Calculated properties

DFT-r2SCAN predicts that U3Rh2CuZn3 [P-62m] has a crystal density of 11.68 g/cc, an E_coh of 4.31 eV/atom and a DOS at EF of 1.026 per eV per atom.
DFT-r2SCAN gives Li4MgIrO6 [C2] a crystal density of 5.27 g/cc and an E_coh of 4.59 eV/atom.
DFT-r2SCAN predicts that Cs2SnI3Cl3 [R3m] has a crystal density of 3.95 g/cc, a decomposition energy (negative if stable) of 26 meV atom⁻¹ and an E_coh of 2.78 eV/atom.
DFT-r2SCAN predicts that Ra3PbO5 [P4/ncc] has a crystal density of 8.43 g/cc, a decomposition energy (negative if stable) of 60 meV atom⁻¹ and an E_coh of 4.53 eV/atom.
DFT-r2SCAN gives SmPaO4 [I41/amd] a crystal density of 9.24 g/cc.
Experimentally, YCo2Si2 (I4/mmm) has a = 3.888, c = 9.734 Å (powder, X-ray diffraction). DFT-PBEsol gives YCo2Si2 [I4/mmm] a crystal density of 6.148 g/cc, an average nearest-neighbor distance of 2.394 Å, a length of lattice vector a of 3.833 Å, a cell length c of 9.671 Å and a mean distance between the yttrium site and the 16 closest atoms of 3.033 Å.
DFT-r2SCAN predicts that CaNbO2N [Cc] has a crystal density of 4.68 g/cc, a decomposition energy (negative if stable) of 29 meV atom⁻¹ and an E_coh of 6.30 eV/atom.
DFT-r2SCAN gives CuZn2AlTe4 [I-4] a crystal density of 5.43 g/cc, a decomposition energy (negative if stable) of 1 meV atom⁻¹ and an E_coh of 2.93 eV/atom.
r2SCAN+rVV10 predicts that KAg2BS3 [Cmc21] has a crystal density of 4.26 g/cc, a decomposition energy (negative if stable) of 25 meV atom⁻¹ and an E_coh of 3.86 eV/atom.
r2SCAN+U predicts that AgVF7 [Imma] has a crystal density of 3.45 g/cc and a decomposition energy (negative if stable) of 21 meV atom⁻¹.
DFT-r2SCAN gives Fe2Co4BeB2 [I4/mcm] a crystal density of 7.68 g/cc, an E_coh of 5.13 eV/atom and a DOS at EF of 0.51 per eV per atom.
DFT-r2SCAN predicts that BaSbO2Cl [Cmcm] has a crystal density of 5.15 g/cc, a decomposition energy (negative if stable) of -57 meV atom⁻¹ and an E_coh of 4.64 eV/atom.
DFT-PBE predicts that RbCuCd4As2 [R-3m] has a crystal density of 5.78 g/cc, a decomposition energy (negative if stable) of 42 meV atom⁻¹, an E_coh of 1.82 eV/atom and a DOS at EF of 0.12 per eV per atom.
DFT-r2SCAN gives K2Bi2Ta2WO12 [Ama2] a crystal density of 8.05 g/cc, a decomposition energy (negative if stable) of 18 meV atom⁻¹ and an E_coh of 5.75 eV/atom.
r2SCAN+U predicts that Na2Mn5I12 [P2/m] has a crystal density of 4.42 g/cc and a decomposition energy (negative if stable) of 15 meV atom⁻¹.
DFT-PBE gives CsSb(PO4)2 [P-3] a crystal density of 3.72 g/cc, a decomposition energy (negative if stable) of -37 meV atom⁻¹ and an E_coh of 4.92 eV/atom.